First-principles data

CsAg2MoCl8 in No. 2 was studied in r2SCAN+U+rVV10, where its E_form equals -1.1 eV/atom.
Within r2SCAN+U, Ni15VSi8O32 in Cm is found to have an E_form of -2.1 eV/atom.
Within r2SCAN+rVV10, Rb3ErBi2S6 in C2/m is found to have an E_form of -1.4 eV/atom.
Within r2SCAN+rVV10, La4GeSbS2 in No. 10 is found to have an E_form of -1.8 eV/atom.
ZrTi(SO4)4 in P-3 (no spin) was studied in r2SCANh, where its E_form equals -2.0 eV/atom.
When Ba3N2 (phase not stated) is measured, the formation enthalpy is -373 kJ/mol (298 K). Within r2SCAN+rVV10, Ba3N2 in No. 164 is found to have an E_form of -0.6 eV/atom.
perovskite RbMnF3 in Pm-3m was studied in PBE+D3, where its E_form equals -2.6 eV/atom.
Within SevenNet-0 (machine-learned potential), WNi2 in No. 63 is found to have an E_form of -0.1 eV/atom.
YSc3Ga2 in Pmc21 was studied in r²SCAN, where its E_form equals -0.5 eV/atom.
La4Rh in No. 6 was studied in r²SCAN, where its E_form equals -0.4 eV/atom.
GdNiCuSi2 in No. 119 was studied in r²SCAN, where its E_form equals -0.7 eV/atom.
Cs4Au2Cl in No. 43 was studied in r²SCAN, where its E_form equals -0.8 eV/atom.
Ta2V3Co in No. 166 was studied in r²SCAN, where its E_form equals -0.2 eV/atom.
Within r²SCAN, CsBaMnCrN4 in No. 57 is found to have an E_form of -0.7 eV/atom.
Within r²SCAN, Na6Ca3P4S16 in No. 160 is found to have an E_form of -1.2 eV/atom.
SrSnP in P4/nmm was studied in MACE-MPA-0 (machine-learned potential), where its E_form equals -0.8 eV/atom.
Mg2Ru3In in No. 65 was studied in GGA-PBEsol, where its E_form equals 0.2 eV/atom.
MgFeAs2O7 in No. 14 was studied in r2SCAN+U, where its E_form equals -1.8 eV/atom.
Au5In3 in No. 65 was studied in r²SCAN, where its E_form equals -0.1 eV/atom.
Ba2MgIn in No. 225 was studied in r²SCAN, where its E_form equals -0.3 eV/atom.
Within r²SCAN, Tl3NaS2 in P-4m2 is found to have an E_form of -0.5 eV/atom.
Ce3FeIn in No. 221 was studied in PET-OMat-S (machine-learned potential), where its E_form equals -0.2 eV/atom.
Within r²SCAN, YPdZn in P-62m is found to have an E_form of -0.8 eV/atom.
Within r2SCAN+rVV10, Sr4AsI5 in No. 12 is found to have an E_form of -1.9 eV/atom.
Within HSE06, Ba2SrCdS4 in P2/m (remark: doubtful: it includes the strain energy of another functional's geometry) is found to have an E_form of -1.8 eV/atom.
MgCoNi in No. 74 was studied in r²SCAN, where its E_form equals -0.1 eV/atom.
Within r²SCAN, Li2PbZnO4 in No. 10 is found to have an E_form of -1.6 eV/atom.
Within r2SCAN+rVV10, CsRb3Ag2Sb2 in Pm is found to have an E_form of -0.5 eV/atom.
Within r2SCAN0, GeMoO4 in I41md is found to have an E_form of -1.9 eV/atom.
SrAg4In8 in No. 139 was studied in r²SCAN, where its E_form equals -0.2 eV/atom.
Experimentally, CuCl2 (C2/m) has a formation enthalpy of -51.63 kcal/mol. Within r2SCAN+U+rVV10, tolbachite (CuCl2) is found to have an E_form of -0.8 eV/atom.
As measured, MoSi2 (I4/mmm) has a formation enthalpy of -132 kJ/mol (298 K, Knudsen effusion). β-MoSi2 was studied in r²SCAN, where its E_form equals -0.4 eV/atom.